Simulation summary

Ca3OSn (space group R-3m), temperature: 300; self-consistent phonons (a learned potential corrected by r2SCAN, on DFT's structure as the potential relaxed it when warm); static frequency of the softest supercell mode at 300 K from SCPH with an r2SCAN-corrected MLIP 45 1/cm; lowest cell-doubling ω_static (SCPH, 300 K, r2SCAN-corrected MLP) 45 1/cm; static ω(Γ) of the lowest optical branch at T = 300 K (SCPH, ML potential corrected to r2SCAN) 71 1/cm; static ω of the lowest optical phonon at Γ (if polar, T = 300 K, SCPH, r²SCAN-corrected ML potential) 71 1/cm; anharmonicity measure σ at 300 K from SCPH with an r2SCAN-corrected potential 0.21; equilibrium volume at 300 K (SCPH, r2SCAN-corrected MLIP) 23.17 Å^3/atom; vs lab value: Ca3OSn (Pm-3m): volume = 22.59 Å³/atom (diffraction)
LaMgGeH (space group P-6m2), temperature: 300; self-consistent phonons (a learned potential corrected by r2SCAN, on DFT's structure as the potential relaxed it when warm); static frequency of the softest supercell mode at 300 K from SCPH with an r2SCAN-corrected MLIP 52 1/cm; lowest cell-doubling ω_static (SCPH, 300 K, r2SCAN-corrected MLP) 75 1/cm; static ω(Γ) of the lowest optical branch at T = 300 K (SCPH, ML potential corrected to r2SCAN) 77 1/cm; static ω of the lowest optical phonon at Γ (if polar, T = 300 K, SCPH, r²SCAN-corrected ML potential) 77 1/cm; anharmonicity measure σ at 300 K from SCPH with an r2SCAN-corrected potential 0.26; equilibrium volume at 300 K (SCPH, r2SCAN-corrected MLIP) 19.26 Å^3/atom